r²SCAN run on NiNbB2 (210) [Pnma], no spin finished: surface energy = 2.8 J/m²
r2SCAN+rVV10 run on Ba2RhGa [R3m] finished: permittivity at 633 nm (ε1) = -0.68, permittivity at 633 nm (ε2) = 11
r²SCAN run on AuCu2Pd3Ni2 [P4mm] finished: energy of formation = -0.1 eV per atom
r²SCAN run on PdNi4Cu4 [I4/mmm], (001) surface, 7.1 Å film (remark: doubtful) finished: spin polarisation near the Fermi level = -62.41 %
GGA-PBEsol run on AlSb [R-3m] finished: volume = 22 Å³ per atom [lab value: AlSb (F-43m): volume = 28.86 Å³/atom (diffraction)]
r²SCAN run on MoN2 [P63/mmc], at 600 K finished: median free path (heat carriers) = 65 nm, median speed (heat carriers) = 5.1 km/s, median lifetime (heat carriers) = 13 ps
r²SCAN run on NbLiO2 [R3m] finished: r2SCAN gap without the coupling = 1.88 eV
HSE run on Ga3SiCN3 [Pm] finished: theoretical least direct gap = 3.85 eV, theoretical band gap with spin-orbit coupling = 3.85 eV